Compound  Space group  System  Functional  Remark  Result  experiment
Nb<sub>5</sub>N<sub>6</sub>(0001) [P6<sub>3</sub>/mcm]/LiO(0001) [P6<sub>3</sub>/mmc]  -  -  r²SCAN+rVV10  -  closest atomic contact across the interface 1.82 Å; interface dipole potential step ΔV 0.439 eV  -
BeS  P4<sub>2</sub>/mnm, #136  -  DFT (r2SCAN)  -  m<sub>e</sub>* in the ab plane 0.44 m0; effective mass of electrons along the crystallographic c axis 0.53 m0  -
GeSb<sub>2</sub>Te<sub>4</sub>(0001) [R-3m] on InN(0001)A [P6<sub>3</sub>mc]  -  -  r²SCAN+rVV10 with HSE06 band edges  -  valence-band offset (GeSb<sub>2</sub>Te<sub>4</sub> minus InN) 1.54 eV  -
ordered Cd<sub>0.8</sub>Zn<sub>0.2</sub>Te  Imm2, #44  -  PET-MAD-S 1.6 (machine-learned potential)  without LO-TO splitting  highest optical phonon frequency at Γ 173 cm⁻¹  -
monoclinic KLiPdO2  C2/m, no. 12  -  DFT-PBEsol  -  mean atomic volume 15.7 Å^3/atom  -
ZnBr2  I-42d  -  hybrid DFT (HSE06)  -  calculated energy band gap 4.68 eV  -
(H<sub>3</sub>O)Cr(H<sub>5</sub>O<sub>2</sub>)F<sub>5</sub>·2H<sub>2</sub>O  Pc, #7  -  r²SCAN+U+rVV10 shifted to the HSE06 gap  -  refractive index n<sub>b</sub> at 589 nm 1.43; refractive index (589 nm, nearly ⊥ bc plane) 1.45; refractive index (589 nm, 3° from c) 1.46  -
La2Hf2O5Se2  I4/mmm  -  DFT (r2SCAN)  -  ΔH<sub>f</sub> -3.37 eV per atom  -
Ba<sub>3</sub>Ge<sub>2</sub>B<sub>6</sub>O<sub>16</sub>  P-1, #2  at T = 300 K  DFT (r2SCAN)  -  cubic force at classical thermal amplitudes (% of harmonic) 13; four-phonon scattering as a percentage of all scattering of heat-carrying phonons 25; percent of lattice heat conduction due to interband phonon tunneling 20  -
C<sub>14</sub>H<sub>14</sub>N<sub>8</sub>S<sub>4</sub>  P2<sub>1</sub>/c, #14  -  r²SCAN + spin-orbit coupling  -  spin splitting of the valence band 0.00 meV; valence-band spin-splitting strength α<sub>v</sub> 0.00 eV Å; magnitude of the conduction-band spin splitting 0.00 meV; spin-splitting coefficient α<sub>CB</sub> 0.00 eV Å  -
Sc<sub>5</sub>PtAg<sub>4</sub>  P4/mmm, #123  -  DFT (r2SCAN)  metallic, and in good metals electrons carry most of the heat  K/μ 2.70; longitudinal elastic wave velocity (v<sub>l</sub>) 4.49 km/s; speed of sound (transverse waves) 2.24 km/s; Debye-averaged speed of sound 2.51 km/s; Θ<sub>D</sub> 278 K; glass limit of κ<sub>lat</sub> 0.69 W m-1 K-1  -
Hf<sub>6</sub>InSb<sub>2</sub>  P-62m, #189  -  DFT (r2SCAN)  -  magnitude of e²qQ/h at the Sb site 52.2 MHz; position of the highest-frequency peak in the antimony NQR spectrum 15.7 MHz  -
HfAg3Zn12  P4/mmm  -  DFT (r2SCAN)  -  spectral position of the reflectivity minimum 400 nm; R<sub>min</sub> at the reflectivity dip 65 %  -
Ti<sub>5</sub>N<sub>2</sub>  C2/c, #15  -  DFT (r2SCAN)  -  bare Drude plasma energy 2.07 eV; minimum unscreened plasma energy over polarizations 1.87 eV; energy of the lowest-lying plasmon 14.04 eV; total solar absorptance of an opaque surface 45 %; T<sub>lum</sub> (film thickness 10 nm) 24 %; hyperbolic spectral bandwidth Δ(ħω) 0.00 eV  -
CoCrS2  P-4m2  -  r²SCAN+rVV10  -  mean Co on-site force constant 146 N/m; mean Cr on-site force constant 219 N/m; mean S on-site force constant 148 N/m  -
ordered Bi<sub>2</sub>Te<sub>0.5</sub>S<sub>2.5</sub>  Pmn2<sub>1</sub>, #31  -  r²SCAN+rVV10  -  mean atomic volume 26.7 Å^3/atom  -
KTcBr3  C2/m  -  r²SCAN+rVV10  -  E above hull 100 meV atom⁻¹; E<sub>coh</sub> per atom 3.45 eV per atom; ρ 4.03 g/cc  -
Co<sub>6</sub>N  P-31m, #162  -  TM  -  calculated energy band gap 0.00 eV  -
film of VGe<sub>2</sub> on Ge(111)  -  -  DFT (r2SCAN)  -  energy per unit interface area 1.34 J m-2  -
PdSe<sub>2</sub>I<sub>6</sub> (1-21) surface  P-1, #2  -  r²SCAN+rVV10  -  γ<sub>surf</sub> 0.20 J m-2  -
rock-salt ThN  -  -  DFT (r2SCAN)  -  ρ 11.83 g/cc; E<sub>coh</sub> per atom 7.08 eV per atom; DOS at the Fermi level 0.509 per eV per atom  density = 11.9 g/cm³, cohesive energy = 1426 kJ/mol, or 7.39 eV per atom (heats of formation)
Ruddlesden-Popper Ba<sub>3</sub>Zr<sub>2</sub>S<sub>7</sub>  I4/mmm, #139  -  DFT (r2SCAN)  -  shear modulus 34 GPa; Young's modulus (Y) 86 GPa  Ba3Zr2S7 (P42/mnm): Young's modulus = 69 GPa (nanoindentation of a single crystal)
Ba<sub>2</sub>InGa<sub>4</sub>Sn<sub>3</sub>  P-4m2, #115  -  DFT (r2SCAN)  -  L* (CIELAB colour) 82; color coordinate a* -2; yellowness (b*) -1; C* 3  -
theta-TaN  -  isolated Pd solute atom  DFT (r2SCAN)  it replaces Ta  dissolution energy at saturation 2.81 eV; solute relaxation volume 1.0 Å³ per solute atom  -